1. C15 Ni2Sc: r2SCAN net spin moment 0.0 μ_B/atom
2. C6H10N3O11P2Tb [C2/c]: r²SCAN+rVV10 bulk-to-shear modulus ratio 2.09, longitudinal sound velocity 4.69 km/s, shear wave velocity 2.54 km/s, average acoustic velocity 2.83 km/s, Debye temp. 388 K, minimum lattice contribution to the thermal conductivity 1.1 W/(m K)
3. AuAc2O2 [I4/mmm]: r2SCAN ωp 3.27 eV, root-mean-square Fermi velocity 5.36 ×10⁵ m/s, ρλ 24.8 ×10⁻¹⁶ Ω m², ωp,min 1.29 eV, highest plasma frequency ωp in any direction 3.90 eV, ρ × λ (best axis) 17.3 ×10⁻¹⁶ Ω m²
4. SrNaSb [P6_3/mmc], uniaxial strain ∥ [1-100]: +1%: PET-MAD-S 1.6 (machine-learned potential) volume per atom 32 Å³ per atom
5. CaSrSi [Pnma], boron substituting for silicon (BSi), growth conditions most conducive to defect formation: r²SCAN with HSE06 band edges (remark: further charges may be stable) formation energy for EF in the middle of the band gap 2.06 eV
6. W3MoTe8 [P-6m2]: r²SCAN+rVV10 K0 40 GPa
7. VMoTiO6(100) surface [P4_2nm], 7.0 Å slab: HISS largest atomic spin magnetic moment 1.638 μB
8. erbium oxide hydroxide [P2_1/m]: r2SCAN (remark: 4f levels left out) computed minimum direct band gap 4.76 eV
9. BiTeI on Bi2Se3: r²SCAN+rVV10 Eb 11.7 meV Å⁻², interlayer distance d 3.52 Å, interface dipole -0.0497 eV
10. Ti2Cu2AuZn2 [R-3m]: r2SCAN magnitude of the Cu quadrupole coupling constant 6.59 MHz, frequency of the uppermost Cu NQR line 3.31 MHz, Zn-site Vzz 0.90 ×10²¹ V/m², zinc electric field gradient (EFG) asymmetry parameter 0.02, magnitude of the Zn quadrupole coupling constant 2.65 MHz, frequency of the uppermost Zn NQR line 0.794 MHz
11. MgAgGa14 [P4/mmm]: r2SCAN average atomic basin volume of magnesium from Bader analysis 6.3 Å³, average atomic basin volume of silver from Bader analysis 18.7 Å³, average atomic basin volume of gallium from Bader analysis 18.5 Å³
12. Al3Ga3In2As8 [P3m1], P3m1-type order, 40% pairs of dissimilar atoms: PET-MAD-S 1.6+D3(BJ) (machine-learned potential) E_rel (reference: P3m1 ordering, 20% unlike pairs) -0.884 meV/atom
13. vanadium(II) sulfide(21-30) surface [P6_3/mmc], top layer S, then 2 V, S and S, from the bulk band edges: r2SCAN surface ionisation energy 4.7 eV
14. amorphous BC:H (39 at.% B, 28 at.% C and 33 at.% H, mass density 1.824 g cm⁻³): r2SCAN (remark: a learned potential made the glass) total dielectric constant (electronic + ionic) 9.245
15. RuPu [Pm-3m], uniaxial strain ∥ [110]: +0.8%: PET-OMat-S (machine-learned potential) (remark: without LO-TO splitting) ω_max(Γ) 118 1/cm
16. In2Zr3Y [P4/mmm]: a learned potential, on a structure that the potential relaxed and DFT didn't MLIP-relaxed volume (no DFT relaxation) 23.42 Å³ per atom, MLIP formation energy (MLIP-relaxed structure, no DFT relaxation) -0.319 eV atom⁻¹, energy relative to competing phases from a machine-learning potential, on a geometry optimized with the potential but not with DFT 73 meV/atom
17. PaHoBa2O6 [Fm-3m]: r2SCAN (remark: 4f levels left out) E_hull 0.0 meV/atom, theoretical density 7.53 g/cm^3
18. IrCa3O6 [P2_1/c]: r2SCAN bulk-to-shear modulus ratio 2.09, longitudinal sound velocity 6.32 km/s, shear wave velocity 3.42 km/s, average acoustic velocity 3.81 km/s, Debye temp. 486 K, minimum lattice contribution to the thermal conductivity 1.3 W/(m K)
19. Sn12Rh4TiCa3 [P4_2/mcm]: r2SCAN volume per atom 23 Å³ per atom
20. Ga3MnCa3Ge2 [P-62m]: r2SCAN ωp 2.54 eV, root-mean-square Fermi velocity 4.17 ×10⁵ m/s, ρλ 36.5 ×10⁻¹⁶ Ω m², ωp,min 1.87 eV, highest plasma frequency ωp in any direction 2.81 eV, ρ × λ (best axis) 30.7 ×10⁻¹⁶ Ω m²
21. InTi2P3O12 [R-3c]: r²SCAN+U shifted to the HSE06 gap refractive index at 589 nm (E ⊥ c) 2.01, nc(589 nm) 2.17
22. AgLi2Cl3 [Fdd2]: r2SCAN E_hull 19 meV/atom, cohesive energy Ec 3.23 eV atom⁻¹, theoretical density 2.84 g/cm^3
23. RaSrYNbO6 [C2/c]: r2SCAN Y-site Vzz -2.58 ×10²¹ V/m², yttrium electric field gradient (EFG) asymmetry parameter 0.44, Nb-site Vzz -2.85 ×10²¹ V/m², niobium electric field gradient (EFG) asymmetry parameter 0.48, magnitude of the Nb quadrupole coupling constant 22.0 MHz, frequency of the uppermost Nb NQR line 3.60 MHz
24. sulvanite-type Cu3TaS4 [P-43m]: r²SCAN shifted to the HSE06 gap long-wavelength index of refraction 2.46, ε∞ 6.06, n(589 nm) 2.62, Abbe no. 12, direct absorption edge (α = 1 μm⁻¹) 3.46 eV, computed excess of the optical onset over the energy gap 0.53 eV [observed: Cu3TaS4 (P-43m): refractive index 2.19 (film, at 852 nm, optical interference fringes)]